Task: estimate the WC result for InGaAl₄P₆ [C222].
Answer: mh* (harmonic average over directions) 0.296 m_e

Q: What does r²SCAN give for full-Heusler ScAu₂Al?
A: The volume per atom is 17.6 Å^3/atom.

Task: estimate the PBE+D2 result for C [Fd-3m] (+1.6% uniaxial strain along [001]).
Answer: volume per atom 5.7 Å^3/atom
When unstrained C (Fd-3m) is measured, the volume is 5.67 Å³/atom (323 K, diffraction).

Q: What does HSE06 give for NOF₃ [P6₃mc]?
A: The computed energy gap is 7.66 eV.